Formula	Space group	System	Theory	Result	experiment
NaCu3F7	C2/c	-	r²SCAN	calculated direct gap Eg^dir 1.48 eV	-
BiB2Se6	P-1	-	r²SCAN+rVV10	calculated direct gap Eg^dir 0.61 eV	-
Rb3LiTi7O16	P1	-	HSE06	calculated direct gap Eg^dir 4.62 eV; bandgap calculated with spin–orbit coupling (SOC) 4.57 eV	-
wurtzite GaN	P63mc	on the r2SCAN structure	QSGW with the vertex	calculated direct gap Eg^dir 3.89 eV	band gap = 3.4 eV (2H)
CuZnF5	P2_1/c	-	HSE06	calculated direct gap Eg^dir 3.45 eV	-
low-temperature GeS2	Fdd2	-	r²SCAN+rVV10	calculated direct gap Eg^dir 2.83 eV	-
Bi2TeSe2	R3m	-	HSE06	calculated direct gap Eg^dir 0.80 eV; bandgap calculated with spin–orbit coupling (SOC) 0.00 eV	Bi2TeSe2 (alloy, R-3m): band gap = 0.25 eV (ARPES at 10-80 K)
Na3La2(BO3)3	Amm2	-	HSE06	calculated direct gap Eg^dir 5.49 eV; bandgap calculated with spin–orbit coupling (SOC) 5.49 eV	-
CuGe2P3	Cc	-	HSE06	calculated direct gap Eg^dir 1.09 eV	CuGe2P3 (E1, F-43m): optical gap = 0.9 eV (powder, 300 K, diffuse reflection)
Rb2CuPdF6	I4/mmm	-	r²SCAN	calculated direct gap Eg^dir 1.10 eV	-
KCuRhF6	Imma	-	HSE06	calculated direct gap Eg^dir 3.49 eV	-
Li2MnCrO4	C2/c	-	HSE06	calculated direct gap Eg^dir 3.21 eV	-
Na3Th(PO4)(P2O7)	P-1	-	HSE06	calculated direct gap Eg^dir 7.18 eV; bandgap calculated with spin–orbit coupling (SOC) 7.05 eV; calculated smallest direct gap including spin–orbit coupling (SOC) 7.18 eV	-
La8(N3)N4F11	C2/m	-	r²SCANh	calculated direct gap Eg^dir 3.20 eV; bandgap calculated with spin–orbit coupling (SOC) 3.19 eV; mass density 5.45 g/cm³; decomposition energy (negative if stable) 61 meV per atom	-
Ba4SnAs4	P42/nmc	-	HSE06	calculated direct gap Eg^dir 0.84 eV; bandgap calculated with spin–orbit coupling (SOC) 0.77 eV; calculated smallest direct gap including spin–orbit coupling (SOC) 0.77 eV	-
BiIn2CrO6	R3	-	HSE06	calculated direct gap Eg^dir 3.50 eV; bandgap calculated with spin–orbit coupling (SOC) 3.23 eV	-
MgInZrN3	P6_3mc	-	r²SCAN	calculated direct gap Eg^dir 1.45 eV	-
K3Sr2WO6	P-1	-	HSE06	calculated direct gap Eg^dir 1.50 eV	-
Y2NpO6	P4_2/mnm	-	HSE06	calculated direct gap Eg^dir 3.72 eV	-
K3Np2PuS6	C2/m	-	r²SCAN+rVV10	calculated direct gap Eg^dir 0.74 eV	-
BaPtPuS3	Cmcm	-	r²SCAN	calculated direct gap Eg^dir 0.34 eV	-
IrTe6I3	R-3c	-	HSE06	calculated direct gap Eg^dir 1.30 eV; bandgap calculated with spin–orbit coupling (SOC) 1.14 eV; calculated smallest direct gap including spin–orbit coupling (SOC) 1.16 eV	-
Ti3Sn2O10	Cmm2	-	HSE06	calculated direct gap Eg^dir 3.40 eV; bandgap calculated with spin–orbit coupling (SOC) 3.41 eV; calculated smallest direct gap including spin–orbit coupling (SOC) 3.41 eV	-
BeCdGe2P4	I-4	-	HSE06	calculated direct gap Eg^dir 2.01 eV	-
Cs2PuBr5Cl	I4mm	-	HSE06	calculated direct gap Eg^dir 2.46 eV	-
TaSi4N7	F-43m	-	r²SCAN	calculated direct gap Eg^dir 2.17 eV	-
MgSn3Cl8	C222	-	HSE06	calculated direct gap Eg^dir 2.43 eV; bandgap calculated with spin–orbit coupling (SOC) 2.27 eV; calculated smallest direct gap including spin–orbit coupling (SOC) 2.30 eV	-
MnHAsO4·H2O	P21	-	HSE06	calculated direct gap Eg^dir 4.11 eV	-
RbNaMoO4	P2_1/m	-	HSE06	calculated direct gap Eg^dir 6.03 eV; bandgap calculated with spin–orbit coupling (SOC) 6.02 eV	-
Sr2ZnTiS5	Cmc2_1	-	HSE06	calculated direct gap Eg^dir 1.28 eV; bandgap calculated with spin–orbit coupling (SOC) 1.27 eV	-
C13H11CdCl2NO5	P21	-	HSE06	calculated direct gap Eg^dir 4.09 eV; bandgap calculated with spin–orbit coupling (SOC) 4.07 eV	-
Y3CuSiSe7	P6_3	-	HSE06	calculated direct gap Eg^dir 2.67 eV; bandgap calculated with spin–orbit coupling (SOC) 2.36 eV	-